First-principles data

Calculations on N incorporated on the O sublattice in La4Zr3O12 (space group No. 1) (1a site (0.66, 0.49, 0.18), most favorable growth conditions for the defect) with r2SCAN with HSE06 band edges yield a formation energy with Fermi level at valence band top (charge +3) of -4.27 eV, a formation energy with Fermi level at valence band top (charge +2) of -3.08 eV, a formation energy with Fermi level at valence band top (charge 0) of 1.85 eV and a formation energy with Fermi level at valence band top (charge -1) of 3.80 eV.
Calculations on Ba2Ca2SnTe5 (space group C2) with HSE06 hybrid DFT yield a net moment of 0.00 μB per atom.
Calculations on Y6GaSe4 (space group Cmcm) with r2SCAN+rVV10 yield a mean Bader basin volume (Y) of 18.5 Å³, a mean Bader basin volume (Ga) of 39.0 Å³ and a mean Bader basin volume (Se) of 30.9 Å³.
Calculations on Sc6AsSe2S3 (space group No. 12) with r2SCAN meta-GGA yield a nearest neighbours (Sc–S) of 2.57 Å, a nearest neighbours (Sc–As) of 2.68 Å and a nearest neighbours (Sc–Se) of 2.77 Å.
With r2SCAN+SOC, we obtain for RhZn2Al (space group No. 119) a density of states within about 0.2 eV of the Fermi level of 0.313 states/eV per atom and a mean Fermi velocity of 6.264 10⁵ m/s.
Calculations on Mg2Pd4Ag3 (space group C2/m) with r2SCAN meta-GGA yield an elastic constant (C46) of -4.7 GPa.
With r2SCAN+U, we obtain for a (0 0 1) slab of CrMoO4F (space group No. 129) (outermost layer CrO4F, subsurface 2 Mo, from the bulk band edges) a surface ionization energy of 7.09 eV.
With r2SCAN+rVV10, we obtain for Hg2IrBr8 (space group No. 12) a nearest neighbours (Ir–Br) of 2.46 Å and a nearest neighbours (Hg–Br) of 2.72 Å.
Calculations on Au5In (space group No. 12) with r2SCAN meta-GGA yield an energy of formation of -0.09 eV per atom.
Calculations on the (001) surface of NdOF (space group Pnma) with r2SCAN+rVV10 yield a surface energy of 1.25 J/m².
With r2SCAN+rVV10, we obtain for Li2PbThCl8 (space group No. 2) an electron mass (along c) of 1.4 m_e, an electron mass (at 18° from [110]) of 18 m_e and an electron mass (at 21° from [1−10]) of 29 m_e.
In the lab, ScAuSn (F-43m) shows a thermal conductivity of 11 W/(m K) (polycrystal, 295 K, less the electrons' part, flash diffusivity with Dulong-Petit heat capacity). Calculations on half-Heusler ScAuSn (space group No. 216) (absolute temperature 300 K) with r2SCAN meta-GGA yield a lattice thermal conductivity of 11 W/(m K), an isotopically pure lattice thermal conductivity of 11 W/(m K), a lattice thermal conductivity in 100 nm grains of 5.2 W/(m K), a lattice thermal diffusivity of 6.1 mm²/s, an isochoric heat capacity of 1.76 MJ/(m³ K) and a heat capacity weighted anharmonic linewidth percent of frequency of 0.66.
With HSE06 hybrid DFT, we obtain for Nb incorporated on the Ga site in Ga40O60 glass (at.%) (mean across sites) (remark: this method failed its lab check; a learned potential made the glass; often metastable) a transition level above valence band (+1/0) of 3.80 eV, a transition level below conduction band (+1/0) of -0.03 eV, a transition level above valence band (0/-1) of 4.24 eV, a transition level below conduction band (0/-1) of -0.47 eV, a transition level above valence band (+1/-1) of 3.95 eV and a transition level below conduction band (+1/-1) of -0.18 eV.
With DD-RSH-CAM, we obtain for CsYS2 (space group No. 166) (fixed CsLaS2 cell) a theoretical smallest direct gap of 4.367 eV.
With HSE06 hybrid DFT, we obtain for PbCdF6 (space group No. 148) a theoretical band gap of 4.30 eV.
Calculations on Te in place of Si at the interface of TiSi(111) on Si(001) (1.12×10¹⁴ per cm²) with r2SCAN meta-GGA (remark: a lone dopant may differ; an idealized interface; this method failed its lab check) yield a segregation energy (from the interior of Si) of -1.86 eV and a partition energy (inside TiSi less inside Si) of 0.37 eV.
With r2SCAN with HSE06 band edges, we obtain for Nb incorporated on the Hf sublattice in perovskite CaHfS3 (remark: further charges may be stable) a zero phonon line (hole capture at charge 0) of 1.41 eV, a relaxation energy (hole capture at charge 0) of 0.34 eV, a mean phonon energy (hole capture at charge 0) of 41 meV, a lower bound on the Huang Rhys factor (hole capture at charge 0) of 8.3, a classical barrier to nonradiative capture (hole capture at charge 0) of 0.84 eV and an emission peak if radiative (hole capture at charge 0) of 1.07 eV.
With MACE-MPA-0 (machine-learned potential), we obtain for a (1 1 0) slab of NbCu2Zn3 (space group No. 123) (film 6.0 angstroms in thickness) a surface energy of 1.38 J/m².
With r2SCANh, we obtain for Pb7PtTi16O40 (space group Amm2) (remark: with spin-orbit coupling) an energy above competing phases of 63 meV/atom.
With r2SCAN+rVV10 with HSE06 band edges, we obtain for N incorporated on the Te sublattice in KLaTe2 (space group No. 166) (Δμ at the growth limit of lowest defect ΔHf) a formation energy with Fermi level at valence band top (charge +2) of 1.80 eV, a formation energy with Fermi level at valence band top (charge +1) of 1.82 eV, a formation energy with Fermi level at valence band top (charge 0) of 1.89 eV and a formation energy with Fermi level at valence band top (charge -1) of 2.25 eV.
Calculations on La2Mg15In2 (space group No. 166) with r2SCAN meta-GGA yield an interband ε2 (0.5 eV) of 84, an interband ε2 (0.75 eV) of 59, an interband ε2 (1 eV) of 63, an interband ε2 (1.25 eV) of 56, an interband ε2 (1.5 eV) of 53 and an interband ε2 (2 eV) of 22.
Calculations on neutral Ca on the La site in CaLaSe2 (space group No. 123) (32 atoms/cell) with DFT-LDA yield a density of states within about 0.4 eV of the Fermi level of 0.265 states/eV per atom.
Calculations on a NaH(100)/Rb2Se(111) junction with r2SCAN+rVV10 yield a work of separation of 0.17 J/m², a shortest distance across of 2.88 Å and an interface dipole of 0.77 eV.
With r2SCAN meta-GGA, we obtain for GaNb3O9 (space group No. 26) a net moment of 0.00 μB per atom.